Q: What does DFT (r2SCAN) give for Pb$_8$ThZr$_6$TcO$_{24}$ (R3, no. 146) (remark: with spin-orbit coupling)?
A: The energy relative to the most stable decomposition products is 82 meV/atom.

Q: What does r²SCAN+U give for CsNiInF$_6$ (Imma, no. 74)?
A: The hole eff. mass (a direction) is 1.8 m_0.

Q: What does PET-OMat-S (machine-learned potential) give for RuCo$_2$Ni (Cm, no. 8) (+1.5% biaxial strain parallel to (010))?
A: The strain energy E$_s$ is 5.542 meV/atom and the average in-plane stress (σ$_{xx}$ + σ$_{yy}$)/2 (tensile > 0) is 5.054 GPa.

Q: What does r²SCAN+U give for CaLaCrTiO6 (Pc)?
A: The bulk modulus is 191 GPa.

Task: estimate the r²SCAN shifted to the HSE06 gap + spin-orbit coupling result for Bi3SeCl7 (P3m1).
Answer: calculated onset–gap separation (E$_{onset}$ − E$_{gap}$) 0.30 eV, direct absorption onset at α = 10 μm⁻¹ 2.86 eV, absorption coefficient at 589 nm from direct transitions 0.00 per μm and photovoltaic efficiency limit of a 0.5 μm film from direct optical transitions 6.9 %

Task: estimate the DFT (r2SCAN) result for Ca$_3$Zn$_4$In$_2$ (C2/m, no. 12).
Answer: ε$_2$ at 0.5 eV excluding the intraband (Drude) term 51, ε$_2$ at 0.75 eV excluding the intraband (Drude) term 45, ε$_2$ at 1 eV excluding the intraband (Drude) term 26, ε$_2$ at 1.25 eV excluding the intraband (Drude) term 21, ε$_2$ at 1.5 eV excluding the intraband (Drude) term 30 and ε$_2$ at 2 eV excluding the intraband (Drude) term 14

Task: estimate the hybrid DFT (HSE06) result for YAgOS (Pcca, no. 54).
Answer: ε$_∞$ 5.93, refraction index 2.44, birefringence magnitude 0.087, optical reflectivity at photon energies below E$_g$ 0.175 and clamped-ion polarisability 10.3 Å³ per formula unit

Task: estimate the mBEEF result for ordered GeAs$_{0.5}$P$_{0.5}$ (I4$_1$md, no. 109).
Answer: density of states N(E) averaged over approximately E$_F$ ± 0.4 eV 0.231 states/eV per atom

Task: estimate the hybrid DFT (HSE06) result for Sn on Ge's site next to interstitial F in diamond-cubic Ge (Fd-3m).
Answer: spin magnetic moment in the +1 charge state 0 μB and spin magnetic moment in the -1 charge state 0 μB

In experiments on unstrained SrAl2O4 (P21), the refractive index is 1.663 (at 589 nm, greatest principal value).
Q: What does r²SCAN+D3(BJ) give for strontium monoaluminate (Pnma, no. 62) (in the CaAl$_2$O$_4$ lattice)?
A: The lowest optical-branch frequency at the BZ center (negative for an imaginary mode) is 121.1 cm^-1, the average high-frequency dielectric constant is 3.393 and the static refractive index n(0) averaged over directions is 1.842.

Q: What does DD-RSH-CAM give for a vacancy on the S sublattice in LaInGeS$_4$ (P2$_1$, no. 4) (site 2a: 0.41 0.52 0.64) (remark: further charges may be stable)?
A: The transition level (2+/0) above E$_v$ is 0.59 eV and the transition level (2+/0) below E$_c$ is 1.87 eV.

Task: estimate the r²SCAN+U shifted to the HSE06 gap result for ferric selenate (P2$_1$/c, no. 14).
Answer: direct absorption onset at α = 1 μm⁻¹ 3.92 eV, calculated onset–gap separation (E$_{onset}$ − E$_{gap}$) 0.07 eV, direct absorption onset at α = 10 μm⁻¹ 4.12 eV, absorption coefficient at 589 nm from direct transitions 0.00 per μm and photovoltaic efficiency limit of a 0.5 μm film from direct optical transitions 0.1 %

Experiment gives NiCr2O4 (Fddd) an ordered moment of 1.83 μB (for Ni, 2 K, neutron powder diffraction) and an ordered moment of 1.49 μB (for Cr, 2 K, neutron powder diffraction).
Task: estimate the DFT (LDA) result for nickel(II) chromite (Fd-3m, no. 227).
Answer: m$_{spin}$(Ni) 1.07 μB and m$_{spin}$(Cr) 1.99 μB

Task: estimate the DFT (r2SCAN) result for YMg$_9$Zn$_3$ (C2/m, no. 12).
Answer: ΔH$_f$ -0.1 eV atom⁻¹

Task: estimate the DFT (r2SCAN) result for Ba$_2$BiNbO$_6$ (C2/m, no. 12).
Answer: effective mass of electrons at an angle of 5° to the normal of the ab plane 0.49 m_0, electron effective mass along [010] 0.54 m_0 and electron effective mass in a direction tilted 5 degrees from the a axis 0.97 m_0

Q: What does DFT (r2SCAN) give for antiferroelectric potassium cyanide?
A: The electron effective mass m* is 1.30 m_0.

Task: estimate the DFT (r2SCAN) result for Al$_5$NAs$_4$ (Imm2, no. 44).
Answer: volume 20 A^3/atom

Task: estimate the DFT (r2SCAN) result for RbGdP$_4$O$_{12}$ (P2$_1$/c, no. 14).
Answer: Pugh's ratio B/G 1.70, v$_l$ 5.35 km s⁻¹, transverse sound velocity 3.08 km s⁻¹, Debye sound velocity v$_D$ 3.42 km s⁻¹, Θ$_D$ 426 K and lower limit of lattice thermal conductivity 1.1 W/mK

Task: estimate the r²SCAN+rVV10 result for PaO$_2$Br (Cmcm, no. 63).
Answer: formation energy relative to the convex hull 0.0 meV/atom, atomisation energy per atom 6.76 eV atom⁻¹, density ρ 6.69 g cm⁻³ and energy of formation including the spin-orbit interaction -3.279 eV atom⁻¹

Q: What does r²SCAN+rVV10 give for Ba$_8$RhP$_3$I$_4$ (R-3m, no. 166)?
A: The Ba–Rh nearest-neighbor distance is 3.11 Å, the Ba–P nearest-neighbor distance is 3.17 Å and the Ba–I nearest-neighbor distance is 3.65 Å.

In experiments on NiO (Fm-3m), the volume is 9.11 Å³/atom (diffraction).
Task: estimate the DFT (r2SCAN) result for nickel monoxide (P3m1, no. 156).
Answer: volume 11 A^3/atom

Q: What does DFT (r2SCAN) give for TbCuGe (P63mc)?
A: The Tb 5d contribution to N(E$_F$) in states per eV per Tb atom is 0.41, the Cu 3d contribution to N(E$_F$) in states per eV per Cu atom is 0.066, the Ge 4s contribution to N(E$_F$) in states per eV per Ge atom is 0.004 and the Ge 4p contribution to N(E$_F$) in states per eV per Ge atom is 0.10.

Task: estimate the r²SCAN+rVV10 result for K$_2$ThNpTe$_4$ (P2/m, no. 10).
Answer: Th–Te nearest-neighbor distance 3.16 Å, Np–Te nearest-neighbor distance 3.18 Å and K–Te nearest-neighbor distance 3.46 Å

Q: What does DFT (r2SCAN) give for VFe2Ir (P4/mmm)?
A: The real part of the dielectric function at 633 nm is 13 and the absorptive part ε$_2$ of the complex permittivity for 633 nm light is 54.

Task: estimate the r²SCAN+rVV10+SOC result for a 2D sheet of Hf$_2$ZrNbS$_8$ (Pm, no. 6) (2L).
Answer: cleaving energy 0.3 J m⁻²

Task: estimate the r²SCAN+rVV10 result for AgPoBr$_4$ (Cccm, no. 66).
Answer: Ag 4d contribution to N(E$_F$) in states per eV per Ag atom 0.033, Po 6p contribution to N(E$_F$) in states per eV per Po atom 0.53 and Br 4p contribution to N(E$_F$) in states per eV per Br atom 0.084

Task: estimate the DFT (r2SCAN) result for TiPt$_2$Zn$_2$ (C2/m, no. 12).
Answer: color coordinate L* 79, CIELAB a* (+ red, − green) 0.00, CIELAB b* 1 and C* 1

Task: estimate the r²SCAN shifted to the HSE06 gap result for RbY(SeO$_4$)$_2$ (P-3, no. 147).
Answer: direct absorption onset at α = 1 μm⁻¹ 6.71 eV, calculated onset–gap separation (E$_{onset}$ − E$_{gap}$) 0.50 eV, direct absorption onset at α = 10 μm⁻¹ 7.26 eV, absorption coefficient at 589 nm from direct transitions 0.00 per μm and photovoltaic efficiency limit of a 0.5 μm film from direct optical transitions 0.0 %

Task: estimate the DFT (r2SCAN) result for Y$_2$Pd$_2$In (C2/c, no. 15).
Answer: electric field gradient V$_{zz}$ at In -4.75 ×10²¹ V/m², electric field gradient asymmetry η at the indium nucleus 0.46, magnitude of the In quadrupole coupling constant 88.6 MHz and highest In NQR frequency 14.5 MHz

Task: estimate the r²SCAN+rVV10 result for Tl$_2$SrCuBr$_5$ (Cmc2$_1$, no. 36).
Answer: electric field gradient V$_{zz}$ at Sr 1.73 ×10²¹ V/m², electric field gradient asymmetry η at the strontium nucleus 0.71, magnitude of the Sr quadrupole coupling constant 12.7 MHz, highest Sr NQR frequency 2.03 MHz, electric field gradient V$_{zz}$ at Cu 1.79 ×10²¹ V/m² and electric field gradient asymmetry η at the copper nucleus 0.66

Q: What does vdW-DF3-opt2 give for C$_{12}$H$_{16}$NiO$_2$S$_8$ (P-1, no. 2) (P = 2 GPa) (remark: doubtful)?
A: The electron effective mass m* is 2.00 m_0.

Q: What does DFT (r2SCAN) give for Mn2YSi3 (Cmcm, no. 63)?
A: The volume is 15 A^3/atom.